Calculations on a neutral S vacancy (V_S) in TiS3 (titanium sulfide) in P21/m, monoclinic (Wyckoff position 2e at (0.03, 0.25, 0.82), S-rich limit) with r2SCAN+rVV10 yield a defect formation energy of 0.38 eV. Calculations on ScMnZn17 intermetallic in R3m, rhombohedral with r²SCAN yield a resistivity times mean free path along worst axis of 21.5 ×10⁻¹⁶ Ω m² and a spin polarisation of current of -5 %. With r²SCAN, we obtain for Y8CoCu2 in C2/m a shear modulus of 24.0 GPa, a Young's modulus of 62.4 GPa, a Poisson ratio of 0.30, a density of 5.24 g/cm³, a hydrostatic bulk modulus of 51.8 GPa and a universal anisotropy index of 0.68. Calculations on CaPd(BO3)2 in R-3 (at 300 K) with r²SCAN yield a median speed (heat carriers along the best direction) of 3.2 km/s and a median lifetime (heat carriers along the best direction) of 12 ps. Calculations on alpha-GeSe in Pnma, orthorhombic ((001) in-plane biaxial strain of -1.5%) with vdW-DF-cx yield a lowest optical phonon at the zone centre (negative if imaginary) of 51.05 cm⁻¹. Calculations on DyH3 (dysprosium hydride) in P63/mmc, hexagonal with LDA+U+SOC yield a net moment of 1.22 μB/atom. Calculations on LiInSi2O6 pyroxene (temperature: 600 K) with r²SCAN yield a lattice thermal conductivity within one 100 nm grain (a) of 2.6 W/(m K), a lattice thermal conductivity within one 100 nm grain (b) of 2.5 W/(m K) and a lattice thermal conductivity within one 100 nm grain (c) of 5.0 W/(m K). With HSE, we obtain for the (110) surface of Pt2AuZn3 intermetallic in P4/mmm, tetragonal (4.0 Å thick layer) a density of states within about 0.2 eV of the Fermi level of 0.326 states/eV per atom. Calculations on ordered Ba0.5Sr0.5S in P4/nmm, tetragonal with r2SCAN+rVV10 yield a mean on site force constant (Ba) of 87 N/m, a mean on site force constant (Sr) of 70 N/m and a mean on site force constant (S) of 70 N/m. With r²SCAN, we obtain for Cr6RuIr5 intermetallic in Immm, orthorhombic a mean Bader charge (Cr) of 0.91 e, a mean Bader charge (Ru) of -0.50 e and a mean Bader charge (Ir) of -0.99 e. Calculations on Ba2PrSbO6 in R-3, rhombohedral (temperature: 300 K) with r²SCAN yield a frequency below which heat is carried in 100 nm grains (50%) of 132 cm-1 and a frequency below which heat is carried in 100 nm grains (90%) of 409 cm-1. Calculations on Na3Mn2SbO6 in C2/m, monoclinic with r2SCAN+U yield an elastic constant (C44) of 44.0 GPa, an elastic constant (C55) of 47.7 GPa, an elastic constant (C66) of 66.1 GPa, an elastic constant (C15) of 7.9 GPa, an elastic constant (C25) of -3.7 GPa and an elastic constant (C35) of 1.3 GPa. Calculations on ErCoIn5 in P4/mmm with r²SCAN yield a unscreened plasma energy of free electrons of 4.42 eV, a least unscreened plasma energy over polarisations of 3.54 eV, a lowest plasmon of 12.61 eV, a sunlight absorbed by an opaque piece of 39 %, a daylight through a 10 nm film of 11 % and a width of hyperbolic range of 0.00 eV. Calculations on Rb3Cu2MgCl9 (rubidium copper magnesium chloride) in P-3m1, trigonal with r²SCAN yield a distance to the next valence band of its spin of 0.13 eV. With r²SCAN, we obtain for Cu2ZnSi in R-3m a field gradient Vzz (Cu) of 0.11 ×10²¹ V/m², a field gradient's asymmetry (Cu) of 0.00, a quadrupole coupling size (Cu) of 0.606 MHz, a highest NQR line (Cu) of 0.303 MHz, a field gradient Vzz (Zn) of -2.60 ×10²¹ V/m² and a field gradient's asymmetry (Zn) of 0.00. With r²SCAN, we obtain for AgZn2Al3 intermetallic in Cmc21, orthorhombic an elastic constant (C11) of 166 GPa, an elastic constant (C12) of 46.0 GPa, an elastic constant (C13) of 43.9 GPa, an elastic constant (C22) of 138 GPa, an elastic constant (C23) of 70.7 GPa and an elastic constant (C33) of 122 GPa. Calculations on the (11-20) surface of MgIn6Sn2 intermetallic in P-3m1, trigonal (10.3 Å thick layer) with HSE (remark: doubtful) yield a density of states within about 0.2 eV of the Fermi level of 0.311 states/eV per atom. With r2SCAN+D4, we obtain for CsTa3O6(SeO3)2 in P-3m1 a lattice constant a of 5.543 Å and a lattice constant c of 10.528 Å. As measured, it has a = 5.515, c = 10.571 Å (293 K, diffraction). Calculations on S on O's site in theta-Al2O3 in C2/m (site 4i at 0.16 0 0.61, in the growth that favours it most) with r2SCAN with HSE06 band edges (remark: further charges may be stable) yield a formation energy with Fermi level in mid gap of 1.57 eV. Calculations on Li2PtS2 (lithium platinum sulfide) in Immm, orthorhombic with r2SCAN shifted to the HSE06 gap yield a calculated onset above band gap of 1.06 eV, an onset of direct absorption at 10 per μm of 2.95 eV, a direct absorption at 589 nm of 0.00 per μm and an efficiency of an ideal solar cell 0.5 μm thick by direct absorption of 6.0 %. Calculations on BaSrAl4S8 in C222 (+1% biaxial strain in the (100) plane) with HSE yield a longest distance from Sr to its first shell of neighbours of 3.238 Å and a strain normal to the (100) plane of -0.303 %. With r2SCAN+rVV10, we obtain for ZrTe5(010) grown on GaAs(111)A, lattice match 2 a shortest distance across of 2.62 Å and an interface dipole of -0.0697 eV. Calculations on ZnZr4N2S in P-6m2, hexagonal with r²SCAN yield a width of hyperbolic range of 0.00 eV and a mean interband ε2 from 800 to 2500 nm of 44. With r²SCAN, we obtain for BaZnAl2 intermetallic in R3m, rhombohedral a mean Bader charge (Ba) of 1.14 e, a mean Bader charge (Zn) of -1.20 e and a mean Bader charge (Al) of 0.03 e.